{"compound": "cubic Hg3MnTe4", "space_group": "P-43m", "method": "r²SCAN", "theoretical band gap [eV]": 0.32}
{"compound": "cubic Li3TaSe4", "space_group": "P-43m", "method": "GGA-PBE", "mass per unit volume [g/cm^3]": 3.42, "signed distance to the hull of all other phases (positive above) [meV atom⁻¹]": -19, "cohesive energy per atom [eV atom⁻¹]": 3.98}
{"compound": "triclinic Si2H4Cl3", "space_group": "P1", "method": "PET-MAD, harmonic (on a structure that the potential relaxed and DFT didn't)", "lowest Γ-point optical phonon frequency from a machine-learned potential (negative if imaginary) [1/cm]": 29, "highest Γ-point phonon frequency without LO-TO splitting (machine-learning potential) [1/cm]": 2358, "MLIP-predicted frequency of the softest cell-doubling mode (negative for an unstable mode) [1/cm]": 11, "upper limit of the phonon spectrum predicted by an ML potential [1/cm]": 2358}
{"compound": "tetragonal AgInTe2", "space_group": "P-4m2", "method": "PET-MAD-S 1.6 (machine-learned potential)", "wavenumber of the lowest-lying optical phonon at the Brillouin zone centre (negative if imaginary) [1/cm]": 32.27}
{"compound": "tetragonal ordered AlP0.5Sb0.5", "space_group": "P-4m2", "system": "uniaxially strained by -2% along [100]", "method": "GGA-PBEsol", "Hill-averaged shear modulus G_H [GPa]": 35.95, "Young's modulus E in the Hill approximation [GPa]": 92.15, "E(ε) − E(0) [meV atom⁻¹]": 3.108, "applied uniaxial stress (σ > 0 for tension) [GPa]": -2.062, "Poisson's ratio from the Hill-averaged bulk and shear moduli": 0.281}
{"compound": "monoclinic TaMo2SbS6", "space_group": "C2/m", "method": "optB86b-vdW", "cell volume per atom [Å³/atom]": 19.9}
{"compound": "cubic LiI", "system": "uniaxially strained by +2% along [001]", "method": "GGA-PBE", "remark": "without LO-TO splitting", "maximum zone-center phonon frequency (no LO-TO splitting) [1/cm]": 120, "experiment": "LiI (Fm-3m): highest zone-centre phonon 144 cm⁻¹ (film, far-infrared transmission)"}
{"compound": "ZrCoGaAl4", "space_group": "I4mm", "method": "r²SCAN", "cell volume per atom [Å³/atom]": 16.2}
{"compound": "cubic Ni3Ga", "space_group": "Pm-3m", "method": "GGA-PBE", "formation energy from the elements [eV atom⁻¹]": -0.28}
{"compound": "trigonal Ga4TeSe2S", "space_group": "P3m1", "method": "PBE+D3(BJ)", "unit cell dimension a [Å]": 3.819, "cell length c [Å]": 16.10}
{"compound": "Ca2Mn2CoSi3", "space_group": "P4/nmm", "method": "r²SCAN", "mass per unit volume [g/cm^3]": 3.89, "signed distance to the hull of all other phases (positive above) [meV atom⁻¹]": 26, "cohesive energy per atom [eV atom⁻¹]": 4.17, "total density of states (TDOS) at E_F [per eV per atom]": 0.31}
{"compound": "CoCuAl2", "space_group": "Fm-3m", "method": "r²SCAN", "stiffness matrix element C44 [GPa]": 127.4, "direction-averaged Drude plasma frequency [eV]": 6.293, "direction-averaged ρλ [10⁻¹⁶ Ω m²]": 7.889, "Poisson's ratio from the Hill-averaged bulk and shear moduli": 0.303, "polycrystalline longitudinal sound velocity [km s⁻¹]": 6.612, "polycrystalline transverse sound velocity [km s⁻¹]": 3.517}